Simulation summary

LiBa2Pd4Bi3 (P-4m2) by r2SCAN+rVV10 → magnitude of e²qQ/h at the Ba site 16.9 MHz, highest NQR transition frequency for Ba 9.54 MHz
ZrNi3P2 (C2/m) by r2SCAN → plasma frequency ωp 2.44 eV, root-mean-square Fermi velocity 2.37 ×10⁵ m/s, electrical resistivity times electron MFP 21.3 ×10⁻¹⁶ Ω m², lowest plasma frequency ωp 2.02 eV, maximum Drude plasma frequency 2.65 eV, ρλ product along the best axis 18.8 ×10⁻¹⁶ Ω m²
tetragonal Al2 Ni5 Pt1 (I4/mmm, #139) by PET-OMat-S (machine-learned potential) → bulk modulus B0 189 GPa
monoclinic Ba3 P6 Sn4 (P21/m, #11) by r2SCAN+rVV10 → mean Bader effective charge QB of Ba 1.42 e, mean Bader effective charge QB of Sn 0.69 e, mean Bader effective charge QB of P -1.17 e
trigonal As4 Ca3 Cu2 Zn2 (P-3m1, #164), magnesium dopant on a copper site by r2SCAN with HSE06 band edges → transition level ε(+1/0) measured from the VBM 0.66 eV, transition level ε(+1/0) measured down from the CBM 0.01 eV
orthorhombic C12H12HoNaO12(021) slab (C2221, #20), HO (out of CHO2) termination above O, a half layer of O, CO (out of CHO2) and C2H2, from the bulk band edges by r2SCAN+rVV10 (remark: 4f levels left out) → VBM depth below vacuum 7.10 eV
rhombohedral Au4 Mg2 Sc1 Y1 (R-3m, #166) by r2SCAN → 450 nm reflectance 45 %, 550 nm reflectance 48 %, 633 nm reflectance 68 %, 650 nm reflectance 71 %
cubic Be1 Te4 Zn3 (P-43m, #215), zinc-on-tellurium antisite, in the growth that favours it most by r2SCAN+rVV10 with HSE06 band edges → formation energy for EF in the middle of the band gap 3.03 eV
tetragonal Al5 Cr1 La1 (P4/mmm, #123) by r2SCAN → 450 nm reflectance 60 %, 550 nm reflectance 64 %, 633 nm reflectance 62 %, 650 nm reflectance 62 %
rhombohedral Pd1 Pt1 Te3 (R-3, #148) by r2SCAN+rVV10 → electron occupation of the 5p subshell per tellurium atom 4.1, barycentre of the filled part of the Te 5p band referenced to the Fermi energy -3.67 eV
YNbxTa1−xO4 (x = 0.75) (C2/c, #15), random substitutional alloy by r2SCAN → mixing energy 0.2 meV per atom, regular-solution interaction parameter 0.008 eV per shared site, ρ 6.03 g cm⁻³, excess volume relative to Vegard's law 0.0 %
hexagonal Bi2 Ge3 O9 (P63/m, #176) by optB86b-vdW → V/N 15.0 Å³ per atom [observed: volume 14.86 Å³/atom (diffraction)]